compound  space group  case  method  remark  result  experimental value
Au2S  Pn-3m  +2% biaxial strain in the (001) plane  r2SCAN  doubtful  calculated band gap 2.1 eV  -
HfN2Sr  P4/nmm, no. 129  -  HSE06  -  calculated band gap 2.6 eV  -
AgKSe  P4/nmm, no. 129  -  r2SCAN  -  Fröhlich coupling α of the electrons 1.29; binding of the electrons' large polaron 22.8 meV; Fröhlich coupling α of the holes 3.15; binding of the holes' large polaron 58.1 meV; mean energy of the longitudinal polar phonons 17 meV; electronic permittivity behind the polarons 5.51  -
CoF5Li3  P3, no. 143  -  r2SCAN+U  -  energy of formation -2.9 eV/atom  -
Ge2Si  I41/amd, no. 141  (001) in-plane biaxial strain of +2%  PBEsol  -  lowest optical phonon at the zone centre (negative if imaginary) 82.25 cm⁻¹; mean lattice thermal conductivity at 300 K 47.35 W/(m K); lattice thermal conductivity across the c axis at 300 K 54.11 W/(m K); mean lattice thermal conductivity at 300 K with a single isotope of each element 56.69 W/(m K)  -
NiAs  P63/mmc  on the lattice of NiSb  r2SCAN  -  net moment 0.0 μB/atom  -
ZnIBr3  Fddd  -  a fit to the RPA's screening (on r2SCAN's bands)  -  inverse range of the screening 1.14 Å⁻¹  -
NiAl  P4/mmm  on the lattice of TiAl  EAM (force field)  -  lowest optical phonon at the zone centre (negative if imaginary) 92.37 cm⁻¹  -
AuCu3Sc4  Im-3m, no. 229  -  rSCAN  doubtful: it includes the strain energy of another functional's geometry  energy of mixing from ScAu and ScCu in the Pm-3m structure 1.735 meV/atom  -
B-type AlO9P3  -  -  r2SCAN+rVV10  -  density 2.42 g/cm³; energy above competing phases 12 meV/atom; cohesive energy 5.66 eV/atom  AlO9P3 (cubic, I-43d): density = 2.73 g/cm³ (calculated from lattice parameter, X-ray)
AgGeO4Rh  Pnma, no. 62  -  r2SCAN  -  net moment 0.0 μB/atom  -
KCo4O8  P21/c  -  r2SCAN  the magnetic order is undecided  net moment 0.2 μB/atom  -
Sb2Se2SnTe2  R3m, no. 160  ultrathin sheet, 2 monolayers  SevenNet-l3i5+D3(BJ) (machine-learned potential)  -  cleavage energy 0.5 J/m2  -
P2Re2Sr  I4/mmm, no. 139  -  r2SCAN  -  width of the hyperbolic range of photon energy 0.37 eV; chroma C* 23; lightness L* 77; redness a* 0.00; yellowness b* 23; least plasma energy over polarisations 2.24 eV  -
rutile GeO2  P42/mnm, no. 136  -  PBEsol  -  elastic constant C33 535.6 GPa; elastic constant C44 142.6 GPa; Poisson's ratio (Hill average) 0.258; longitudinal speed of sound in a polycrystal 8.113 km/s; transverse speed of sound in a polycrystal 4.635 km/s; elastic Debye temperature 726.7 K  C33 = 599.4 GPa (single crystal, ultrasonics), C44 = 161.5 GPa (single crystal, ultrasonics), Poisson's ratio = 0.256 (rutile, 293 K, Hill average of single-crystal elastic constants, ultrasonic pulse), longitudinal speed of sound = 8.56 km/s (rutile, 293 K, Hill average of single-crystal elastic constants, ultrasonic pulse), transverse speed of sound = 4.9 km/s (rutile, 298 K), Debye temperature = 870 K (tetragonal)
CHf4N3  Pm-3m, no. 221  -  LAK  -  volume 12 Å³/atom  -
As4K3SnTa  P21, no. 4  -  r2SCAN  -  shear modulus 8 GPa; Young's modulus 21 GPa  -
hexagonal La2O3  P-3m1, no. 164  pressurized to 5 GPa  PBEsol  -  volume 15 Å³/atom  La2O3 (Ia-3) at ambient pressure: volume = 18.62 Å³/atom (diffraction)
GeI2Y2  R-3m, no. 166  ultrathin sheet, 3 monolayers  MACE-MPA-0+D3(BJ) (machine-learned potential)  -  cleavage energy 0.3 J/m2  -
B4FeW3  Pmm2, no. 25  -  r2SCAN  -  density 13.63 g/cm³; cohesive energy 6.99 eV/atom; states at Fermi level 0.25 per eV per atom  -
Cl3LuNY  P21/m, no. 11  -  HSE06  -  volume 22 Å³/atom  -
Fe2ReW2  R-3m, no. 166  -  r2SCAN  -  largest atomic moment 2.72 μB; magnetisation 0.84 T; size of the spin polarisation at Fermi level 15 %; lead of parallel spins over the best other order 43 meV per magnetic atom  -
Pt  -  -  rVV10  -  calculated band gap 0.0 eV  band gap = 0 eV (a metal, no gap)
GeRb2S3  C2/m, no. 12  N dopant on a S site (6-fold site), with 16.7% nitrogen  HSE06@PBE  -  calculated gap between filled and empty levels 2.029 eV; net spin moment of the cell 1 μB; largest spin moment on one atom 0.291 μB  -
Re2Ga3Ge  P4mm  -  PBE  -  energy of formation 0.0 eV/atom  -
O5PW  Pnma, no. 62  -  r2SCAN+rVV10  -  energy of formation -2.3 eV/atom  -
BiIn  P4/nmm, no. 129  spin-paired calculation  r2SCAN  -  density 8.50 g/cm³; cohesive energy 2.37 eV/atom; states at Fermi level 0.25 per eV per atom  -
AsRb3Te4  I-43m, no. 217  -  r2SCAN+rVV10  -  net moment 0.0 μB/atom  -
AgInNi2  Fm-3m, no. 225  -  LDA  -  density of states within about 0.2 eV of the Fermi level 0.584 states/eV per atom; mean Fermi velocity 5.499 10⁵ m/s  -
Ba2MnSbO6  I4/mmm  -  r2SCAN+U  -  density 6.74 g/cm³  -
BrCoI  I212121, no. 24  -  PBE0  -  calculated band gap 4.3 eV  -
hexagonal close-packed Y  -  (0001) in-plane biaxial strain of +0.5%  MEAM (force field)  -  energy relative to the unstrained cell 0.436 meV/atom; mean in-plane stress, positive in tension 0.420 GPa  -